First-principles data

With r²SCAN+rVV10, we obtain for Sr3Zn3As4 in I-43d a formation energy per atom of -0.79 eV per atom.
With r²SCAN+rVV10, we obtain for tetragonal CsRbSnI6 in P4212 a formation energy per atom of -1.04 eV per atom.
Calculations on tetragonal NaBF4 in I41/a with r²SCAN0 yield a formation energy per atom of -3.26 eV per atom. As measured, NaBF4 (Cmcm) has a formation enthalpy of -1844 kJ/mol (298.15 K, National Bureau of Standards critical evaluation of thermochemical measurements).
With DFT-r2SCAN, we obtain for TlHCl2 in I4/mcm a formation energy per atom of -0.90 eV per atom.
Calculations on tetragonal La2Mn2GaGe3 in I-4m2 with DFT-r2SCAN yield a formation energy per atom of -0.71 eV per atom.
Calculations on Hf2W2N5 in C2/m with optB88-vdW (remark: doubtful: it includes the strain energy of another functional's geometry) yield a formation energy per atom of -1.32 eV per atom.
With DFT-PBE, we obtain for orthorhombic BaTh2Ir3 in Cmcm a formation energy per atom of -0.69 eV per atom.
With r²SCAN+D4, we obtain for SiHBr3 in Pnma a formation energy per atom of -0.69 eV per atom.
Calculations on cubic CoScTe in F-43m with DFT-PBE yield a formation energy per atom of -0.78 eV per atom.
With DFT-r2SCAN, we obtain for V3B4C in P63/mmc a formation energy per atom of -0.69 eV per atom.
With r²SCAN+rVV10, we obtain for monoclinic H5P3O10 in Cm (non-spin-polarized) a formation energy per atom of -1.77 eV per atom.
With DFT-PBEsol, we obtain for orthorhombic LiSrP in Pnma a formation energy per atom of -1.01 eV per atom.
Calculations on SrLa4Ti4O15 in P3c1 with DFT-r2SCAN yield a formation energy per atom of -3.61 eV per atom.
With DFT-PBE, we obtain for orthorhombic KLi5O3 in Pmma a formation energy per atom of -1.55 eV per atom.
Calculations on V2BeP in P21/m with DFT-r2SCAN yield a formation energy per atom of -0.68 eV per atom.
With DFT-r2SCAN, we obtain for orthorhombic HoNiIn2 in Cmcm a formation energy per atom of -0.53 eV per atom.